Computed values

According to vdW-DF2, K3Cu3Th2S7 (Cmcm) has a volume per atom of 25 A^3/atom. Experiment gives K3Cu3Th2S7 (Pbcn) a volume of 23.32 Å³/atom (273 K, diffraction).
According to DFT (r2SCAN), tetragonal Au4Sc (I4/m, tetragonal) has a volume per atom of 18 A^3/atom.
At the rev-vdW-DF2 level, monoclinic ordered IrOBr0.5Cl1.5 (C2, monoclinic) shows a volume per atom of 19 A^3/atom.
At the DFT (r2SCAN) level, tetragonal AgAl4Co3 (P4/mmm, tetragonal) (P = 1.5 GPa) shows a volume per atom of 12 A^3/atom.
According to DFT (r2SCAN), Y2Ge (Pnma) has a volume per atom of 26 A^3/atom.
At the hybrid DFT (HSE06) level, L12 CrNi3 (remark: doubtful) shows a volume per atom of 12 A^3/atom.
At the DFT (PBEsol) level, Zn2InN (R-3m) shows a volume per atom of 15 A^3/atom.
At the r²SCAN+D3(BJ) level, tetragonal Cl5La2Na2Sb (I4/mmm, tetragonal) shows a volume per atom of 34 A^3/atom.
According to optB88-vdW, orthorhombic AsIn3P2 (Imm2, orthorhombic) has a volume per atom of 28 A^3/atom.
According to r²SCAN+rVV10, monoclinic Ag2Br6Cs2Sr (C2/m, monoclinic) has a volume per atom of 37 A^3/atom.
According to SevenNet-l3i5 (machine-learned potential), SnPbC2Si8 (P1) has a volume per atom of 19 A^3/atom.
At the MACE-MPA-0 (machine-learned potential) level, tetragonal ordered Zr0.5Ti0.5SnSe (P4mm, tetragonal) (P = 1 GPa) shows a volume per atom of 21 A^3/atom.